First-principles data

| compound | space group | functional | remark | result | experiment |
|---|---|---|---|---|---|
| α-ZnMoO$_{4}$ | - | HSE06 | - | computed smallest direct band-gap energy E$_{g}$,dir 5.37 eV | optical gap 3.96 eV (roughly, as the cut-off of a 2 mm thickness, at an unstated temperature, by optical transmission, on a single crystal) |
| C$_{12}$H$_{22}$Cl$_{2}$CoN$_{2}$O$_{12}$ | P-1 | HSE06 | - | computed smallest direct band-gap energy E$_{g}$,dir 3.90 eV | - |
| Bi$_{3}$O$_{2}$S$_{2}$Cl | I4mm | HSE06 | - | computed smallest direct band-gap energy E$_{g}$,dir 1.25 eV | - |
| LiPaNSe | R-3m | HSE06 | HSE06's gap comes out well under the semilocal one, so its electrons may have settled in another state | computed smallest direct band-gap energy E$_{g}$,dir 0.24 eV | - |
| FrK$_{2}$CrO$_{4}$ | I-42m | HSE06 | - | computed smallest direct band-gap energy E$_{g}$,dir 2.50 eV; computed band gap in the presence of spin-orbit coupling 2.20 eV | - |
| Na$_{2}$Zn$_{2}$Si$_{2}$O$_{7}$ | Ama2 | r2SCAN | - | computed smallest direct band-gap energy E$_{g}$,dir 4.38 eV | - |
| Ca$_{2}$CrTaO$_{6}$ | C2/m | HSE06 | - | computed smallest direct band-gap energy E$_{g}$,dir 4.31 eV; computed band gap in the presence of spin-orbit coupling 4.07 eV | - |
| K2Zn2Be3F12 | P213 | r2SCAN | - | computed smallest direct band-gap energy E$_{g}$,dir 6.54 eV | - |
| CeBiO$_{2}$Cl$_{2}$ | P4mm | HSE06 | - | computed smallest direct band-gap energy E$_{g}$,dir 2.14 eV | - |
| Bi$_{2}$O$_{2}$Te | I4/mmm | HSE06 | - | computed smallest direct band-gap energy E$_{g}$,dir 1.66 eV; computed band gap in the presence of spin-orbit coupling 0.06 eV; computed lowest direct bandgap including spin-orbit interaction 1.03 eV | - |
| LuTaO$_{4}$ | I4$_{1}$/a | GW (G0W0 from r²SCAN) | - | computed smallest direct band-gap energy E$_{g}$,dir 6.77 eV; quasiparticle weight at the valence band maximum 0.78; spectral weight of the quasiparticle peak at the CBM 0.81; computed band gap in the presence of spin-orbit coupling 6.61 eV; computed lowest direct bandgap including spin-orbit interaction 6.72 eV | - |
| Zn(N$_{3}$)$_{2}$ | C2 | GW (G0W0 from r²SCAN) | - | computed smallest direct band-gap energy E$_{g}$,dir 6.70 eV; quasiparticle weight at the valence band maximum 0.79; spectral weight of the quasiparticle peak at the CBM 0.80; computed band gap in the presence of spin-orbit coupling 6.70 eV; computed lowest direct bandgap including spin-orbit interaction 6.70 eV | - |
| CaVO$_{2}$(PO$_{4}$) | P2$_{1}$/c | HSE06 | - | computed smallest direct band-gap energy E$_{g}$,dir 4.03 eV; computed band gap in the presence of spin-orbit coupling 3.94 eV | - |
| Zn3GeTe2F6 | C2 | HSE06 | - | computed smallest direct band-gap energy E$_{g}$,dir 2.98 eV; computed band gap in the presence of spin-orbit coupling 2.81 eV; computed lowest direct bandgap including spin-orbit interaction 2.81 eV | - |
| SrYBr5 | P21/m | HSE06 | - | computed smallest direct band-gap energy E$_{g}$,dir 4.17 eV; computed band gap in the presence of spin-orbit coupling 4.06 eV | - |
| MgSiAsP | Cc | GW (G0W0 from r²SCAN) | - | computed smallest direct band-gap energy E$_{g}$,dir 2.22 eV; quasiparticle weight at the valence band maximum 0.77; spectral weight of the quasiparticle peak at the CBM 0.79; computed band gap in the presence of spin-orbit coupling 2.20 eV; computed lowest direct bandgap including spin-orbit interaction 2.20 eV | - |
| Sn$_{4}$O(PO$_{4}$)$_{2}$ | P2$_{1}$/c | HSE06 | - | computed smallest direct band-gap energy E$_{g}$,dir 4.17 eV; computed band gap in the presence of spin-orbit coupling 4.10 eV; computed lowest direct bandgap including spin-orbit interaction 4.15 eV | - |
| C14H16ClNO2 | P21 | r²SCAN+rVV10 | - | computed smallest direct band-gap energy E$_{g}$,dir 4.49 eV | - |
| Cs$_{2}$PtC$_{2}$ | P-3m1 | HSE06 | - | computed smallest direct band-gap energy E$_{g}$,dir 2.03 eV; computed band gap in the presence of spin-orbit coupling 1.57 eV; mass density 5.45 g/cm³; formation energy with respect to competing phases -6 meV atom⁻¹ | - |
| Ca(BF$_{4}$)$_{2}$ | R-3 | HSE06 | - | computed smallest direct band-gap energy E$_{g}$,dir 11.00 eV; computed band gap in the presence of spin-orbit coupling 10.99 eV | - |
| SrCa2N2 | P-3m1 | HSE06 | - | computed smallest direct band-gap energy E$_{g}$,dir 2.93 eV; computed band gap in the presence of spin-orbit coupling 2.61 eV | - |
| Na2MnCr2O6 | C2/m | HSE06 | - | computed smallest direct band-gap energy E$_{g}$,dir 3.43 eV | - |
| Pb$_{5}$I$_{2}$F$_{8}$ | R3m | HSE06 | - | computed smallest direct band-gap energy E$_{g}$,dir 4.27 eV; computed band gap in the presence of spin-orbit coupling 2.98 eV; computed lowest direct bandgap including spin-orbit interaction 3.56 eV | - |
| C$_{22}$H$_{18}$CoN$_{2}$O$_{10}$ | P-1 | HSE06 | - | computed smallest direct band-gap energy E$_{g}$,dir 3.06 eV | - |
| Mn3VI8 | R-3m | HSE06 | - | computed smallest direct band-gap energy E$_{g}$,dir 3.14 eV; computed band gap in the presence of spin-orbit coupling 2.99 eV | - |
| BaNpTiO6 | P-31c | HSE06 | - | computed smallest direct band-gap energy E$_{g}$,dir 3.66 eV | - |
| DyHoO$_{2}$Te | P2$_{1}$/m | HSE06 | 4f levels left out | computed smallest direct band-gap energy E$_{g}$,dir 3.19 eV; computed band gap in the presence of spin-orbit coupling 2.53 eV; computed lowest direct bandgap including spin-orbit interaction 3.10 eV | - |
| LiMo3O8 | C2/m | HSE06 | - | computed smallest direct band-gap energy E$_{g}$,dir 2.26 eV | - |
| NaEuP$_{2}$O$_{7}$ | P2$_{1}$/c | HSE06 | - | computed smallest direct band-gap energy E$_{g}$,dir 3.00 eV | - |
| NaLi2Co(CO3)(PO4) | P21 | HSE06 | - | computed smallest direct band-gap energy E$_{g}$,dir 4.89 eV | - |
| Y$_{11}$Ta$_{5}$O$_{28}$ | Pm | r2SCAN | - | computed smallest direct band-gap energy E$_{g}$,dir 1.34 eV; computed band gap in the presence of spin-orbit coupling 1.20 eV | - |
| HgCdSe$_{2}$ | Cm | HSE06 | - | computed smallest direct band-gap energy E$_{g}$,dir 0.67 eV; computed band gap in the presence of spin-orbit coupling 0.54 eV; computed lowest direct bandgap including spin-orbit interaction 0.54 eV | - |